{"compound": "Sr5Al2F16", "space_group": "Ccce, no. 68", "method": "r²SCAN", "calculated lowest direct bandgap [eV]": 7.93}
{"compound": "Ru5AuGa6", "space_group": "Immm, no. 71", "method": "r²SCAN", "plasma energy [eV]": 4.33, "root-mean-square Fermi velocity [×10⁵ m/s]": 5.93, "ρλ [×10⁻¹⁶ Ω m²]": 16.4, "lowest Drude plasma frequency [eV]": 3.25, "ωp,max [eV]": 5.02, "ρλ product along the best axis [×10⁻¹⁶ Ω m²]": 13.1}
{"compound": "RbMg4Bi2As", "space_group": "P4/mmm", "method": "r2SCAN+rVV10", "E_f [eV per atom]": -0.6}
{"compound": "defect chalcopyrite HgAl2S4", "method": "r²SCAN", "E above hull [meV atom⁻¹]": 0.0, "atomisation energy per atom [eV per atom]": 3.77, "theoretical density [g/cm3]": 3.99, "E_form (SOC) [eV per atom]": -0.992, "measured": "density = 4.11 g/cm³ (tetragonal, chalcopyrite type, X-ray density)"}
{"compound": "MgCd2Zn3Te6", "space_group": "Pm, no. 6", "method": "HSE06", "calculated widest DOS gap near the Fermi level EF [eV]": 1.859, "calculated energy gap between occupied and unoccupied states [eV]": 1.859}
{"compound": "silver aluminium sulfide", "space_group": "P3m1, no. 156", "system": "-1% uniaxial strain along [11-20]", "method": "PET-OMat-S (machine-learned potential)", "remark": "doubtful: this method may have relaxed the cell to another structure than the given one", "volume per atom [Å3/atom]": 19, "measured": "unstrained AgAlS2 (P3m1): volume = 18.14 Å³/atom (diffraction)"}
{"compound": "AgCNS", "space_group": "R3m", "system": "+0.5% uniaxial strain along [1-100]", "method": "r²SCAN", "static relative permittivity": 6}
{"compound": "BaCaMgAsP", "space_group": "Cmc21, no. 36", "system": "at 300 K", "method": "r2SCAN+rVV10", "median heat-carrier MFP [nm]": 32, "median group velocity of heat-carrying phonons [km/s]": 2.2, "median relaxation time of heat-carrying phonons [ps]": 11}
{"compound": "Fe2PtPd", "space_group": "P2/m, no. 10", "system": "nickel substitutional on platinum (Ni_Pt), 1 in 8", "method": "GGA-PBEsol", "density of electronic states g(E) within roughly 0.4 eV on either side of the Fermi level [states/eV per atom]": 0.754, "spin polarization P close to the Fermi level [%]": -42.06, "total spin moment per cell [μB]": 51.88, "largest atomic spin magnetic moment [μB]": 2.914}
{"compound": "BaPd", "space_group": "P63/mmc, no. 194", "method": "r²SCAN", "Pd–Pd nearest-neighbor distance [angstrom]": 2.76, "closest Ba–Pd contact distance [angstrom]": 3.25}
{"compound": "K3NaP2O7", "space_group": "C2221, no. 20", "method": "r2SCAN with spin–orbit coupling", "SOC-induced valence-band spin splitting [meV]": 3, "spin-splitting energy ΔE (CB) [meV]": 0.00}
{"compound": "MnFe2Co3", "space_group": "P4/mmm, no. 123", "system": "-2.4% biaxial strain in the (110) plane", "method": "r²SCAN", "lowest zone-center optical phonon frequency (negative if imaginary) [cm-1]": 154.3}
{"compound": "glassy AlN (atomic ratio Al:N = 50:50)", "system": "magnesium substitutional on aluminum (Mg_Al), mean over sites", "method": "r²SCAN", "remark": "the same calculation in HSE06 failed its lab check in oxides; a learned potential made the glass", "(0/-) acceptor level above the valence band [eV]": 0.38}
{"compound": "Ag2Mg2TeO6", "space_group": "C2/m, no. 12", "method": "r2SCAN+rVV10", "elastic shear modulus [GPa]": 30, "E-modulus [GPa]": 80}
{"compound": "gallium nitride", "space_group": "P42/mnm, no. 136", "system": "at 600 K", "method": "r²SCAN", "κph ∥ a [W/mK]": 55, "lattice thermal conductivity along the b axis [W/mK]": 55, "phonon thermal conductivity parallel to c [W/mK]": 75}
{"compound": "CaWON2", "space_group": "P1, no. 1", "method": "r2SCAN shifted to the HSE06 gap", "calculated onset energy in excess of the band gap Eg [eV]": 0.20, "photon energy at which the direct absorption coefficient reaches 10 μm⁻¹ [eV]": 2.61, "absorption coefficient at 589 nm from direct transitions [per μm]": 4.9, "limiting efficiency of a 0.5-micrometre-thick solar cell based on the direct absorption spectrum [%]": 22.6}